Computed values

Calculations on Ni2P3S (space group P-1) (temperature: 300) with PET-MAD, anharmonic (SCPH), at 300 K, on a structure that the potential relaxed and DFT didn't yield an equilibrium volume at 300 K (SCPH, MLIP) of 15.46 Å3/atom and a lattice vibrational entropy at T = 300 K (SCPH, ML force field) of 130.2 J/(mol K).
With PET-OMAD, anharmonic (SCPH), at 300 K, on a structure that the potential relaxed and DFT didn't, we obtain for GeSY₂ (space group I4₁/amd) (temperature: 300) an equilibrium volume at 300 K (SCPH, MLIP) of 22.82 Å3/atom and a lattice vibrational entropy at T = 300 K (SCPH, ML force field) of 127.6 J/(mol K).
With PET-MAD, anharmonic (SCPH), at 300 K, on a structure that the potential relaxed and DFT didn't, we obtain for CsF₃O₃Ti₂ (space group R3m) (temperature: 300) an equilibrium volume at 300 K (SCPH, MLIP) of 15.28 Å3/atom and a lattice vibrational entropy at T = 300 K (SCPH, ML force field) of 215.1 J/(mol K).
With PET-OMat, anharmonic (SCPH), at 300 K, on a structure that the potential relaxed and DFT didn't, we obtain for HgO₂P₂Th₂ (space group P4₂/nmc) (temperature: 300) an equilibrium volume at 300 K (SCPH, MLIP) of 19.81 Å3/atom and a lattice vibrational entropy at T = 300 K (SCPH, ML force field) of 219.8 J/(mol K).
Calculations on Cs₆OTe₂ (space group Fm3̄m) (temperature: 300) with PET-OMAD, anharmonic (SCPH), at 300 K (on a structure that the potential relaxed and DFT didn't) yield an equilibrium volume at 300 K (SCPH, MLIP) of 42.17 Å3/atom and a lattice vibrational entropy at T = 300 K (SCPH, ML force field) of 505.8 J/(mol K).
Calculations on Ca3SbN (space group Pm-3m) (temperature: 300) with PET-MAD, anharmonic (SCPH), at 300 K, on a structure that the potential relaxed and DFT didn't yield an equilibrium volume at 300 K (SCPH, MLIP) of 23.07 Å3/atom and a lattice vibrational entropy at T = 300 K (SCPH, ML force field) of 152.5 J/(mol K). In the lab, it shows a volume of 22.87 Å³/atom (diffraction).
Calculations on CuKSe (space group P6₃/mmc) (temperature: 300) with PET-OMAD, anharmonic (SCPH), at 300 K (on a structure that the potential relaxed and DFT didn't) yield an equilibrium volume at 300 K (SCPH, MLIP) of 23.99 Å3/atom and a lattice vibrational entropy at T = 300 K (SCPH, ML force field) of 119.7 J/(mol K). As measured, it has a volume of 24.06 Å³/atom (diffraction).
Calculations on rhombohedral lanthanum gallium oxide (LaGaO3) (temperature: 300) with PET-MAD, anharmonic (SCPH), at 300 K, on a structure that the potential relaxed and DFT didn't yield an equilibrium volume at 300 K (SCPH, MLIP) of 11.90 Å3/atom and a lattice vibrational entropy at T = 300 K (SCPH, ML force field) of 112.5 J/(mol K). Experiment gives it a volume of 11.91 Å³/atom (diffraction).
Calculations on ClCs₃S₃Te (space group P6₃mc) (temperature: 300) with PET-MAD, anharmonic (SCPH), at 300 K, on a structure that the potential relaxed and DFT didn't yield an equilibrium volume at 300 K (SCPH, MLIP) of 43.67 Å3/atom and a lattice vibrational entropy at T = 300 K (SCPH, ML force field) of 378.4 J/(mol K).
Calculations on KI (space group Pm-3m) (temperature: 300) with PET-OMAD, anharmonic (SCPH), at 300 K (on a structure that the potential relaxed and DFT didn't) yield an equilibrium volume at 300 K (SCPH, MLIP) of 39.80 Å3/atom and a lattice vibrational entropy at T = 300 K (SCPH, ML force field) of 110.0 J/(mol K). Measurements on KI (Fm-3m) find a volume of 43.78 Å³/atom (diffraction) and a standard entropy of 104.35 J/(mol K) (298 K).
Calculations on BiCl₆Cu₂Na (space group R3̄) (temperature: 300) with PET-OMAD, anharmonic (SCPH), at 300 K (on a structure that the potential relaxed and DFT didn't) yield an equilibrium volume at 300 K (SCPH, MLIP) of 25.43 Å3/atom and a lattice vibrational entropy at T = 300 K (SCPH, ML force field) of 424 J/(mol K).
Calculations on suredaite (PbS₃Sn) (temperature: 300) with PET-MAD, anharmonic (SCPH), at 300 K, on a structure that the potential relaxed and DFT didn't yield an equilibrium volume at 300 K (SCPH, MLIP) of 24.66 Å3/atom and a lattice vibrational entropy at T = 300 K (SCPH, ML force field) of 177.0 J/(mol K).
With PET-OMAD, anharmonic (SCPH), at 300 K (on a structure that the potential relaxed and DFT didn't), we obtain for BiRbTe₂ (space group R3̄m) (temperature: 300) an equilibrium volume at 300 K (SCPH, MLIP) of 38.64 Å3/atom and a lattice vibrational entropy at T = 300 K (SCPH, ML force field) of 209.6 J/(mol K).
Calculations on KSiY (space group P4/nmm) (temperature: 300) with PET-OMAD, anharmonic (SCPH), at 300 K, on a structure that the potential relaxed and DFT didn't yield an equilibrium volume at 300 K (SCPH, MLIP) of 33.88 Å3/atom and a lattice vibrational entropy at T = 300 K (SCPH, ML force field) of 118.5 J/(mol K).
Calculations on AgCl₁₂Cu₂Pr₃ (space group P6̄) (temperature: 300) with PET-OMat, anharmonic (SCPH), at 300 K, on a structure that the potential relaxed and DFT didn't yield an equilibrium volume at 300 K (SCPH, MLIP) of 23.99 Å3/atom and a lattice vibrational entropy at T = 300 K (SCPH, ML force field) of 691 J/(mol K).
With PET-MAD, anharmonic (SCPH), at 300 K (on a structure that the potential relaxed and DFT didn't), we obtain for CuLi₃Mo₂O₈ (space group R3̄m) (temperature: 300) an equilibrium volume at 300 K (SCPH, MLIP) of 11.01 Å3/atom and a lattice vibrational entropy at T = 300 K (SCPH, ML force field) of 283 J/(mol K).